Task: estimate the a hybrid's calculation of manganese's light (HSE06 ΔSCF on r²SCAN+U's structure, scaled to measurement) result for monoclinic ZnSb2F8 in C2/m.
Answer: energy of Mn²⁺'s emission 2.17 eV

Task: estimate the a hybrid's calculation of manganese's light (HSE06 ΔSCF on r²SCAN+U's structure, scaled to measurement) result for MgAl2SiN4 in I-42m.
Answer: energy of Mn²⁺'s emission 1.951 eV

Task: estimate the a hybrid's calculation of manganese's light (HSE06 ΔSCF on r²SCAN+U's structure, scaled to measurement) result for triclinic Ca4Ti3SnSi4O20 in P-1.
Answer: energy of Mn²⁺'s emission 1.964 eV

Task: estimate the a hybrid's calculation of manganese's light (HSE06 ΔSCF on r²SCAN+U's structure, scaled to measurement) result for tetragonal Ca2Mg2ZrSi3O12 in I41/acd (ion: Mn2+, site: Mg).
Answer: energy of Mn²⁺'s emission 1.64 eV

Task: estimate the a hybrid's calculation of manganese's light (HSE06 ΔSCF on r²SCAN+U's structure, scaled to measurement) result for orthorhombic CaAl2Se2S2 in Cccm.
Answer: energy of Mn²⁺'s emission 2.155 eV

Task: estimate the a hybrid's calculation of manganese's light (HSE06 ΔSCF on r²SCAN+U's structure, scaled to measurement) result for rhombohedral CaSiF6 in R-3.
Answer: energy of Mn²⁺'s emission 2.45 eV